DFT results

Ce2At3Br3 (P-6); r2SCAN+rVV10 shifted to the HSE06 gap; refractive index at 589 nm (across c) 2.18; refractive index at 589 nm (along c) 2.24
RbSm2CuS4 (Cmcm); r2SCAN; electronic permittivity 5.88; ionic permittivity 8.08; refractive index 2.43; birefringence 0.239; reflectance below the gap 0.173; electronic polarisability 29.0 Å³ per formula unit
Mg2HgZn2Se5 (I-4m2); r2SCAN+rVV10; calculated band gap 1.41 eV
RbSnGaF6 (P1); PET-MAD-S 1.6 (machine-learned potential) (remark: doubtful); lowest optical phonon at the zone centre (negative if imaginary) 29.01 cm⁻¹
SrAgGe3 (Fmm2); r2SCAN+SOC; calculated band gap 0.00 eV
Ba2OBr2 (Ibam); HSE06; electronic permittivity 3.23; refractive index 1.80; birefringence 0.023; reflectance below the gap 0.081; electronic polarisability 15.7 Å³ per formula unit
TaICl3 (Immm); r2SCAN+rVV10 shifted to the HSE06 gap; calculated onset above band gap 0.02 eV; onset of direct absorption at 10 per μm 2.91 eV; direct absorption at 589 nm 0.00 per μm; efficiency of an ideal solar cell 0.5 μm thick by direct absorption 14.2 %
Ta2Rh2Au (P4/mbm); r2SCAN; states at the Fermi level per eV per atom of its element (Ta 5d) 1.00; states at the Fermi level per eV per atom of its element (Rh 4d) 0.40; states at the Fermi level per eV per atom of its element (Au 5d) 0.19
C10H8F6N8O (Cc); r2SCAN+rVV10; energy above hull 219 meV/atom; cohesive energy 4.84 eV/atom; density 1.88 g/cm³
infinite-layer SrCuO2, -3.6% biaxial strain parallel to (100), zero out-of-plane strain; PBEsol+DMFT; calculated band gap 0.00 eV [expt.: SrCuO2 (Cmcm): optical gap 1.42 eV (roughly, for light polarised along the Cu–O chains, at 300 K, by optical absorption and photoreflectance, on a single crystal)]
Hf4Mn3Ir (Pmmm); r2SCAN; sizes of spin moments (with spin-orbit coupling, Mn) 3.19 μB; sizes of spin moments (with spin-orbit coupling, Ir) 0.23 μB; net spin moment (with spin-orbit coupling) 6.89 μB per formula unit
Hf5Sn3O (P63/mcm); r2SCAN; nearest neighbours (Hf–O) 2.41 Å; nearest neighbours (Hf–Hf) 2.84 Å; nearest neighbours (Hf–Sn) 2.91 Å